Computed values

rev-vdW-DF2 predicts that monoclinic Fe₄Al₁₃ has a length of lattice vector a of 15.373 Å, a b of 8.005 Å, a c lattice constant of 12.395 Å and an angle between the a and c axes of 107.70 °. Experimentally, it has a = 15.495, b = 8.084, c = 12.491 Å (monoclinic, powder XRD, on the paper's own axes).

r²SCAN gives cubic FeCo₃ in Pm3̄m, No. 221 a Drude plasma energy ħΩ_p of 7.18 eV, a √⟨v_F²⟩ of 6.39 ×10⁵ m/s, a product of electrical resistivity ρ and carrier mean free path λ of 7.28 ×10⁻¹⁶ Ω m² and a transport spin polarization of 49 %.

r²SCAN predicts that monoclinic EuNiGe in P2₁/c, No. 14 has a C44 of 32.3 GPa, a C55 of 29.6 GPa, a C66 of 30.2 GPa, a C15 of -9.5 GPa, a C25 of 4.9 GPa and a C35 of -12.5 GPa.

HSE06 with spin–orbit coupling gives cubic Al₄Sb₃As in P4̄3m, No. 215 an intrinsic carrier density at 600 K of 1.2e+14 per cm³ and an intrinsic carrier density at 900 K of 1.4e+16 per cm³.

r²SCAN gives MgTiIn2 in P4/mmm a CIE L* of 79, a CIELAB a* of -3, a yellowness (b*) of 0.00 and a CIE 1976 a,b chroma of 3.

r²SCAN predicts that orthorhombic In₂B₃P₅ in Imm2, No. 44 has a volume per atom of 16.2 A^3/atom.

r²SCAN predicts that orthorhombic Mg₂Al in Cmcm, No. 63 has a width of the hyperbolic frequency range of 0.00 eV and an interband ε2 averaged over 800–2500 nm of 60.

HSE06 gives interstitial H in pyrite-type MgTe2 in Pa-3 a (-/+) CTL above the VBM of 0.80 eV and a (-/+) CTL below the CBM of 1.02 eV.

r²SCAN with spin–orbit coupling predicts that holes in In4Se3 in Pnnm (remark: The undoped crystal's own electrons and holes change the coefficient by 10 μV/K or more up to 10¹⁸ per cm³ at 600 K and up to 10¹⁹ at 900 K, and the second set's often at heavier doping and lower temperature too. Those values, of which some even have their sign reversed, hang on the gap, and on giving electrons and holes the same relaxation time. r2SCAN usually makes a gap too narrow. HSE06 gives these bands a gap of 0.59 eV) has a thermoelectric power (TEP) at 900 K with doping of 1e+18 per cubic centimetre of -79 uV/K, a thermoelectric power (TEP) at 900 K with doping of 1e+19 per cubic centimetre of 260 uV/K, a thermoelectric power (TEP) at 900 K with doping of 1e+20 per cubic centimetre of 159 uV/K and a thermoelectric power (TEP) at 900 K with doping of 1e+21 per cubic centimetre of 76 uV/K.

r²SCAN shifted to the HSE06 gap predicts that tetragonal CaMnGe in P4/nmm, No. 129 has a calculated absorption threshold measured from the band-gap energy of 0.09 eV, a photon energy hν at the 10 per micron onset of direct absorption of 1.32 eV, an α_direct at λ = 589 nm of 35 per μm and a photovoltaic efficiency limit of a 0.5 μm film from direct optical transitions of 16.3 %.

r²SCAN gives orthorhombic Sr₅CaZn₆ in Cmmm, No. 65 a C11 of 57.2 GPa, a C12 of 12.5 GPa, a C13 of 19.2 GPa, a C22 of 56.5 GPa, a C23 of 19.4 GPa and a C33 of 50.5 GPa.

r²SCAN+rVV10 predicts that the (102) surface of Cu2C3N3H5I2 in P-1 (ending in H over CN, from the bulk band edges) has an E_vac − E_VBM of 4.90 eV.

r²SCAN predicts that trigonal VMoP₂ in P3̄m1, No. 164 has an electronic DOS in a window of about ±0.4 eV centered on the Fermi energy of 0.506 states/eV per atom and a ΔE relative to the P63/mmc configuration of 37.99 meV atom⁻¹.

r²SCAN+rVV10 gives Ba2Pt4BiSb3 in P-4m2 an imaginary part of the interband dielectric function at 3 eV of 9.0 and an imaginary part of the interband dielectric function at 5 eV of 8.4.

r²SCAN predicts that monoclinic Cu₂Al₂TeSe₃ in C2, No. 5 has a ΔE(VB1–VB2) of 0.05 eV.

LAK gives rhombohedral TlAgMnSnI₆ in R3, No. 146 a maximum local spin moment of 4.478 μ_B.

r²SCAN predicts that orthorhombic Ni₅Al₃Si₂ in Cmcm, No. 63 has a ⟨V_Bader⟩(Ni) of 15.3 Å^3, a ⟨V_Bader⟩(Al) of 6.2 Å^3 and a ⟨V_Bader⟩(Si) of 13.1 Å^3.

GGA-PBEsol predicts that triclinic MgLi₂SiS₄ in P1, No. 1 has a calculated E_gap of 2.32 eV.

GGA-PBEsol predicts that K substituting for Y in M-YTaO4 in C2/c (1 in 8) has a ΔE_sub of 10.09 eV.

r²SCAN gives tetragonal Ba₃Ca₄Mg in P4/mmm, No. 123 a ΔEf of 0.01 eV per atom.

r²SCAN gives diamond(111) contacted by Sc₅Si₃ an interface energy E_int of 2.91 J/m².

r²SCAN with HSE06 band edges gives Ta-site Ti (TiTa) in monoclinic Sr₂InTaO₆ in C2/m, No. 12 (remark: further charges may be stable) a ZPL of the conduction-band-to-defect transition (initial charge state 0) of 4.56 eV, an E_rel (e⁻ capture at q = 0) of 1.27 eV, a mean phonon energy Eph for capture of an electron by the 0 charge state of 52 meV, a lower bound on the HR factor for electron capture at charge 0 of 24.3, a classical energy barrier to non-radiative electron capture by the defect in charge state 0 of 2.13 eV and an Eem (radiative e⁻ capture, initial charge 0) of 3.29 eV.

r²SCAN+rVV10 shifted to the HSE06 gap predicts that orthorhombic Cs₂PdBi₂ in Cmcm, No. 63 has an a-axis refractive index at 589 nm of 3.00, a real part of the refractive index for E ∥ b at 589 nm of 3.36 and an index of refraction along c at a wavelength of 589 nm of 3.15.

r²SCAN+U predicts that a random solid solution of NiₓMn₁₋ₓTiO₃ (x = 0.75) in R3̄, No. 148 has a ΔEf of -2.57 eV per atom.

r²SCAN+U gives BaLa2Cr2TiO9 in Cmmm a main component Vzz of the EFG tensor at Ba of -3.41 ×10²¹ V/m², a barium electric field gradient (EFG) asymmetry parameter of 0.20, a Ba quadrupolar coupling constant CQ (absolute value) of 19.5 MHz, a highest ν_NQR(Ba) of 9.80 MHz, a main component Vzz of the EFG tensor at La of 3.17 ×10²¹ V/m² and a lanthanum electric field gradient (EFG) asymmetry parameter of 0.68.

GGA-PBEsol gives orthorhombic TaNb₂Ag₆In₃ in Cmmm, No. 65 (remark: without LO-TO splitting) a highest Γ-point phonon frequency of 194 1/cm.

r²SCAN gives Zr6SnTe in Pm-3 a reflectance at 450 nm of 48 %, a reflectance at 550 nm of 58 %, a reflectance at 633 nm of 59 % and a reflectance at 650 nm of 59 %.

r²SCAN gives orthorhombic La₂MgCo₂ in Cmmm, No. 65 a total magnetic moment per atom of 0.00 μB/atom.

GGA-PBEsol gives orthorhombic Ta₃W₅ in Cmmm, No. 65 a softest optical mode frequency at q = 0 (negative if unstable) of 143.2 1/cm, an EPC constant λ of 0.192 and a 300 K electron mean free path of 23.18 nm.

PET-OMAD-S (machine-learned potential) gives orthorhombic PdCuS₂ in Pmna, No. 53 a softest optical mode frequency at q = 0 (negative if unstable) of 38.80 1/cm.

r²SCAN with spin–orbit coupling predicts that holes in Ag₂ZnAlF₇ weberite (remark: The holes are so heavy that they may hop rather than move in bands, which the calculation assumes) has a thermoelectric power (TEP) at 600 K with doping of 1e+18 per cubic centimetre of 839 uV/K, a thermoelectric power (TEP) at 600 K with doping of 1e+19 per cubic centimetre of 640 uV/K, a thermoelectric power (TEP) at 600 K with doping of 1e+20 per cubic centimetre of 442 uV/K and a thermoelectric power (TEP) at 600 K with doping of 1e+21 per cubic centimetre of 241 uV/K.

r²SCAN+rVV10 predicts that AgH2Cl4 in P-1 has a volume per atom of 20.8 A^3/atom.